Simulation summary

Q: What does M06-SX give for Pd3TeSe5 [R3]?
A: The calculated energy band gap is 0.00 eV.

Q: What does MS-B86bl give for LaAgInGa [F-43m]?
A: The calculated energy band gap is 0.00 eV.

Task: estimate the HSE result for K2RbBiF6 [R3] (+1% biaxial strain in the (11-20) plane).
Answer: calculated energy band gap 6.25 eV

Task: estimate the HSE result for Mn2PrSrO5F [P21] (remark: 4f levels left out).
Answer: calculated energy band gap 0.00 eV

Task: estimate the HSE result for half-Heusler NiTiGe (+2.4% [111] uniaxial strain).
Answer: calculated energy band gap 0.77 eV

Q: What does HSE give for Ba4TlSbO8 [Cmmm]?
A: The calculated energy band gap is 3.28 eV.

Q: What does HSE give for Hf2ON2 [P1]?
A: The calculated energy band gap is 3.28 eV.

Task: estimate the HSEsol result for Zn2LaP2 [I4/mmm] (at the lattice parameters of LaCu2P2).
Answer: calculated energy band gap 0.00 eV

Q: What does r²SCAN give for Pt2MnTi [P4/mmm]?
A: The calculated energy band gap is 0.00 eV.

Task: estimate the HSE06+D3(BJ) result for C15H7Cl2N4O2 [P21/c] (remark: doubtful: the cell isn't fully relaxed).
Answer: calculated energy band gap 0.80 eV

Q: What does SCAN give for wolframite-type TaInO4?
A: The calculated energy band gap is 4.24 eV.

Task: estimate the MS2 result for GaAlPAs [Pmm2] (-3% biaxial strain in the (001) plane).
Answer: calculated energy band gap 1.25 eV

Q: What does DD-RSH-CAM give for trigonal K2SiH6?
A: The calculated energy band gap is 4.21 eV.

Q: What does B1WC give for AgC2N3 [Pnma] (-3% uniaxial deformation along [001], cell otherwise fixed)?
A: The calculated energy band gap is 4.86 eV.

Task: estimate the GLLB-SC result for hexagonal CuS (geometry optimized with r2SCAN).
Answer: calculated energy band gap 0.00 eV

Q: What does optB86b-vdW give for C11H24Cl6Ga2Te2 [P-1]?
A: The calculated energy band gap is 3.88 eV.

Task: estimate the HSE result for Nb2Co2Cu [P4/mbm].
Answer: calculated energy band gap 0.00 eV

Q: What does DFT-LDA give for HgLaAsO [P4/nmm] (remark: doubtful: the gap is so narrow that the bands may be crossed or inverted)?
A: The calculated energy band gap is 0.12 eV.

Task: estimate the r2SCAN+rVV10 result for 1T-TaSe2.
Answer: calculated energy band gap 0.00 eV
As measured, TaSe2 (P63/mmc) has a band gap of 0 eV (a metal, no gap).

Q: What does r²SCAN give for HoCuGe [P63mc] (remark: 4f levels left out)?
A: The calculated energy band gap is 0.00 eV.

Q: What does HISS give for KIrS2 [P-3m1]?
A: The calculated energy band gap is 3.03 eV.

Q: What does HSE give for SnPb5S5Te [P3m1] (-1.5% (0001) biaxial strain)?
A: The calculated energy band gap is 0.23 eV.

Task: estimate the HSE result for Mg2Tl3F7 [I4/mmm].
Answer: calculated energy band gap 4.62 eV

Task: estimate the r²SCAN result for VCo12Ni10B6 [Fm-3m].
Answer: calculated energy band gap 0.00 eV

Q: What does HSE give for YCaS2 [P63/mmc]?
A: The calculated energy band gap is 0.00 eV.

Q: What does r2SCAN+rVV10 give for NaCdSb [Pnma]?
A: The calculated energy band gap is 0.40 eV.

Task: estimate the r²SCAN result for GaTi3C [Cmmm].
Answer: calculated energy band gap 0.00 eV

Q: What does G0W0 with spin-orbit coupling give for Mg4PoSe3 [P-3m1]?
A: The calculated energy band gap is 0.90 eV.

Task: estimate the WC result for Ga4P3Bi [P-43m].
Answer: calculated energy band gap 0.00 eV

Task: estimate the HSE result for Al2Bi2Ag2S3Cl8 [P-62c].
Answer: calculated energy band gap 2.82 eV
Measurements on it find a band gap of 2.2 eV (powder, diffuse reflectance).

Q: What does r2SCAN+rVV10 give for SnCaFr2Cl6 [Fm-3m]?
A: The calculated energy band gap is 3.91 eV.

Q: What does HSE give for Cu2YO4 [C2/c]?
A: The calculated energy band gap is 1.86 eV.